Computed values

CaDyScSe₄ (P2/m) by HSE06 (remark: 4f levels left out) => theoretical smallest valence-to-conduction band separation at the same k-point 1.78 eV
MnIrO₃ (R3̄) by r2SCAN+U => density ρ 8.86 g/cc, energy above the lowest-energy combination of other phases 140 meV per atom, density of states at the Fermi level 0.44 per eV per atom
diamond-cubic Ge, P = 1 GPa by PBEsol => longitudinal wave speed cL in a polycrystal 5.080 km s⁻¹, transverse acoustic velocity vT in polycrystalline form 3.032 km s⁻¹, elastic-constant Debye temperature TD 354.0 K [lab value: Ge (Fd-3m) at ambient pressure: longitudinal speed of sound 5.41 km/s; Ge (cubic, Fd-3m) at ambient pressure: transverse speed of sound 3.207 km/s (0 K); Ge (diamond structure, Fd-3m) at ambient pressure: Debye temperature 370 K (approximate value)]
periclase (MgO), biaxially strained by -1% in the (111) plane by PBEsol => unit cell dimension a 4.187 Å, density ρ 3.648 g/cc, average distance from each atom to its closest neighbor 2.093 Å, smallest first-neighbour distance of oxygen 2.093 Å, longest O bond length in the first coordination shell 2.093 Å, (111) out-of-plane strain 0.357 % [lab value: unstrained MgO (Fm-3m): density 3.5 g/cm³ (theoretical density); unstrained MgO (rock salt, Fm-3m): a = 4.2 Å (powder XRD)]
Li₂Ca₂BN₃ (P6₃/mmc) by r²SCAN => density ρ 2.14 g/cc, energy above the lowest-energy combination of other phases 84 meV per atom, crystal binding energy relative to isolated atoms 4.46 eV per atom
Te₂I (P4/nmm) by r2SCAN+rVV10 => net magnetization 0.0 μ_B/atom
YbCuSb₂ (P4/nmm) by isotropic Eliashberg theory in PBEsol => isotropic Eliashberg Tc 0.0 K
Be₂Ti₃N₄ (R3̄m) by PBE => density ρ 4.69 g/cc, energy above the lowest-energy combination of other phases 86 meV per atom, crystal binding energy relative to isolated atoms 6.29 eV per atom, density of states at the Fermi level 0.37 per eV per atom
U₃Rh₂HgZn₃ (P6̄2m) by r²SCAN => net magnetization 0.0 μ_B/atom
WMoO₆ (Pm), 2D sheet, 2-layer slab by rVV10 => cleavage energy Ecl 0.5 J/m2
hexagonal elpasolite Cs2NaAlF6 (R-3m) by r²SCAN (remark: without LO-TO splitting) => ω_max(Γ) 623 cm⁻¹
Ti₂CuH₂ (I4/mmm) by r²SCAN => density ρ 5.37 g/cc, energy above the lowest-energy combination of other phases 55 meV per atom, crystal binding energy relative to isolated atoms 3.92 eV per atom, density of states at the Fermi level 0.61 per eV per atom
Ti₃O₄F₃ (Pmmm) by r2SCAN+rVV10 => net magnetization 0.1 μ_B/atom
TiO(SO₄) (Cmc2₁) by r2SCAN+D4 => density ρ 2.83 g/cc, energy above the lowest-energy combination of other phases -51 meV per atom [lab value: TiO(SO4) (orthorhombic, Pmn21): density 2.96 g/cm³]
Na2LiN3O6 (Imm2) by PBE+D3(BJ) => E_form -0.9 eV per atom
TiOS (P213) by mBJ => mh* (harmonic average over directions) 0.699 m_e
ZnS (P3m1) by r²SCAN => theoretical band gap 2.7 eV [lab value: ZnS (phase not stated): band gap 3.66 eV (300 K)]
Cd₃PCl₃ (P3̄m1) by r2SCAN+rVV10 => average electron effective mass 0.28 m_e
BAs, doped with 10^18.45 cm⁻³ Be, grown at 900 °C with anion share 1 by r2SCAN => log₁₀ of the hole density in cm⁻³ 18.33, acceptor ionization energy EA 0.0464 eV, log₁₀(solubility/cm⁻³) 19.52, dopant supersaturation -0.483 eV
GaBP₂ (P3m1) by MACE-MPA-0+D3(BJ) (machine-learned potential) => isotropic shear modulus μ (Hill approximation) 48.22 GPa, VRH Young's modulus 125.8 GPa, single-crystal elastic constant C11 140.4 GPa, single-crystal elastic constant C12 63.05 GPa, single-crystal elastic constant C13 82.57 GPa, single-crystal elastic constant C33 294.3 GPa
ScWF₆ (P4/m) by r²SCAN => net magnetization 0.0 μ_B/atom
α-quartz SiO₂ by PBEsol (remark: without LO-TO splitting) => ω_max(Γ) 1132 cm⁻¹ [lab value: highest zone-centre phonon 1157 cm⁻¹ (1.5 K, infrared reflectivity fit)]
La₂C₂H (C2/c) by r²SCAN => spin polarization of the current (negative for minority spin) 0.0 %, lowest Drude plasma frequency in any crystal direction 1.50 eV, ħω_p (largest principal component) 2.63 eV, resistivity scaling figure of merit ρ0 × λ 34.9 10⁻¹⁶ Ω m², ρλ along the best axis 27.1 10⁻¹⁶ Ω m², product of bulk resistivity and mean free path along the least favourable axis 72.6 10⁻¹⁶ Ω m²
ReTcO₆ (P4/mmm) by PBEsol => density of states within about 0.4 eV of the Fermi energy 0.248 states/eV per atom